Simulation summary

| Crystal | Space group | Case | Theory | Relative coherence contribution to the lattice thermal conductivity at 300 K (BTE, machine-learned potential) [%] | τ_4ph⁻¹/τ_tot⁻¹ for heat-carrying phonons at T = 300 K (machine-learned potential, Boltzmann equation) [%] | Phonon mean-free-path at a normalised accumulated thermal conductivity of 0.5 at 300 K (Peierls–Boltzmann equation, ML interatomic potential) [nm] | κ_lat (a axis, 300 K, MLIP-BTE) [W/m-K] | κ_lat along the b axis at 300 K from the phonon Boltzmann equation with a machine-learned potential [W/m-K] | κ_ph ∥ c (300 K, BTE, ML potential) [W/m-K] | experiment |
|---|---|---|---|---|---|---|---|---|---|---|
| K3NaAl4Ge12Si7 | P-43n | temperature: 300 | Boltzmann equation in PET-MAD, on a structure that the potential relaxed and DFT didn't | 8.33 | 13.2 | 74.9 | 3.51 | 3.51 | 3.51 | - |
| AlNbO4 (aluminum orthoniobate) | I41md | temperature: 300 | Boltzmann equation in PET-MAD, on a structure that the potential relaxed and DFT didn't | 12.93 | 9.1 | 10.3 | 6.00 | 6.00 | 6.04 | AlNbO4 (C2/m): thermal conductivity 2 W/(m K) (polycrystal, 90.6% dense, 298 K, laser flash with DSC heat capacity) |
| Mn2ClF3 | P4/m | temperature: 300 | Boltzmann equation in PET-OMat, on a structure that the potential relaxed and DFT didn't | 14.06 | 10.3 | 14.1 | 1.44 | 1.44 | 5.10 | - |
| Mg2ZnO3 | P-3m1 | temperature: 300 | Boltzmann equation in PET-MAD, on a structure that the potential relaxed and DFT didn't | 4.66 | 6.9 | 11.0 | 13.35 | 13.35 | 9.31 | - |
| TlCuCd2As2Se6 | I-42m | temperature: 300 | Boltzmann equation in PET-MAD, on a structure that the potential relaxed and DFT didn't | 44.21 | 19.1 | 3.4 | 0.32 | 0.32 | 0.32 | - |
| HgGeN2 | Pna21 | temperature: 300 | Boltzmann equation in PET-MAD, on a structure that the potential relaxed and DFT didn't | 1.76 | 12.5 | 86.3 | 6.50 | 7.08 | 5.33 | - |
| Mg2SnO4 | Fd-3m | temperature: 300 | Boltzmann equation in PET-MAD, on a structure that the potential relaxed and DFT didn't | 5.15 | 2.2 | 90.0 | 24.03 | 24.03 | 24.03 | - |